First-principles data

compound, space group, case, method, remark, result, lab value
Lu₂Co₃NiSi₄, "C222, No. 21", -, PET-OMat-S (machine-learned potential), -, lowest optical-branch frequency at the BZ center (negative for an imaginary mode) 88.18 1/cm, -
TbMg2, P63/mmc, -, r2SCAN, -, first-neighbor distance r(Mg–Mg) 2.95 Å; closest Tb–Mg contact distance 3.53 Å, -
silver orthoperiodate, "R-3c, No. 167", -, HSE06, -, theoretical Eg^dir 1.20 eV, band gap 1.4 eV (optical)
CuPtSnS4, Imma, -, r2SCAN, -, main component Vzz of the EFG tensor at Cu 1.13 ×10²¹ V/m²; Cu quadrupolar asymmetry parameter ηQ 0.41; magnitude of e²qQ/h at the Cu site 6.03 MHz; highest NQR transition frequency for Cu 3.10 MHz; main component Vzz of the EFG tensor at Sn -5.56 ×10²¹ V/m²; Sn quadrupolar asymmetry parameter ηQ 0.10, -
CdZnTe₂, "I-42d, No. 122", Sm_Cd, r2SCAN+rVV10 with HSE06 band edges, 4f levels left out, (0/+) defect level above the top of the valence band 1.86 eV; (0/+) defect level below the bottom of the conduction band 0.01 eV, -
Ba₂In₅P₅, "Pnma, No. 62", "Si_P, growth environment most conducive to this defect, lattice site 4c (0.3, 0.25, 0.12)", r2SCAN+rVV10 with HSE06 band edges, -, "formation energy (charge 0, Fermi level at VBM) 0.69 eV; formation energy (charge -1, Fermi level at VBM) 0.71 eV", -
M'-lutetium tantalate, -, -, r2SCAN, -, "root-mean-square displacement of oxygen atoms along a at 298 K 0.075 Å; O rms displacement from equilibrium along b, ⟨u_b²⟩^(1/2), at 298 K 0.079 Å; 298 K rms displacement ⟨u_c²⟩^(1/2) of oxygen atoms 0.079 Å", -
RbPbIF₂, "Cmcm, No. 63", -, r2SCAN, -, main component Vzz of the EFG tensor at Rb 3.14 ×10²¹ V/m²; Rb quadrupolar asymmetry parameter ηQ 0.68; magnitude of e²qQ/h at the Rb site 10.1 MHz; highest NQR transition frequency for Rb 5.44 MHz; main component Vzz of the EFG tensor at Pb 8.45 ×10²¹ V/m²; Pb quadrupolar asymmetry parameter ηQ 0.35, -
BaRh6SiSb3, P-6m2, -, r2SCAN, -, number of electrons in occupied 5p states per Ba atom 5.9; Ba 5p-band center vs. EF (occupied states) -13.39 eV; number of electrons in occupied 4d states per Rh atom 8.5; Rh 4d-band center vs. EF (occupied states) -2.70 eV; number of electrons in occupied 3p states per Si atom 2.6; Si 3p-band center vs. EF (occupied states) -4.55 eV, -
C₆H₆N₂O₂S, "P-1, No. 2", -, LDA, doubtful, harmonic mean of the directional hole effective masses 6.975 mₑ, -
Fe5Rh6Ge, P2/m, -, r2SCAN, -, main component Vzz of the EFG tensor at Ge -2.15 ×10²¹ V/m²; Ge quadrupolar asymmetry parameter ηQ 0.86; magnitude of e²qQ/h at the Ge site 10.2 MHz; highest NQR transition frequency for Ge 1.59 MHz, -
NbCrSi, P-62m, -, r2SCAN, -, incompressibility 174 GPa, -
Ba₅Ag₂N₂, "C2/m, No. 12", -, r2SCAN+rVV10, -, ΔEf -0.43 eV per atom, -
CaGe2O5, P-1, "Cl on O's site, site 2i at 0.38 0.23 0.07", r2SCAN with HSE06 band edges, -, number of unpaired electrons per defect of charge +1 0.00; number of unpaired electrons per defect of charge 0 1; number of unpaired electrons per defect of charge -1 0.00, -
MgSe2O5, Pbcn, "N on O's site, site 4c at 0 0.43 0.25, in the growth that favours it most", r2SCAN with HSE06 band edges, -, "formation energy (charge +1, Fermi level at VBM) 3.59 eV; formation energy (charge 0, Fermi level at VBM) 3.82 eV; formation energy (charge -1, Fermi level at VBM) 5.22 eV", -
YPtAuZn, R3m, -, r2SCAN, -, density of states at the Fermi energy 0.46 per eV per atom, -